Computed values

Formula & Space group & Case & Functional & Remark & Result & experiment \\
\hline
C$_6$H$_{14}$O$_5$ & C2, monoclinic & at 3 GPa & DFT-LDA & - & CBM effective mass 3.22 m0 & - \\
CdZnSc$_4$O$_8$ & F$\bar{4}$3m, cubic & on the lattice of CdZnIn4O8 & CAM-B3LYP & - & calculated band-gap energy 7.6 eV & - \\
Mo$_{0.25}$W$_{0.75}$Se$_2$/PtSeS bilayer & - & - & r²SCAN+rVV10 with HSE06 band edges & this method failed a lab check: barrier for holes & valence band offset ΔE$_v$ (positive if lower in Mo$_{0.25}$W$_{0.75}$Se$_2$) -1.275 eV & - \\
moganite (SiO$_2$) & C2/c, monoclinic & - & BKS (force field) & doubtful & atomic volume 12 Å3/atom & volume 12.67 Å³/atom (298 K, diffraction) \\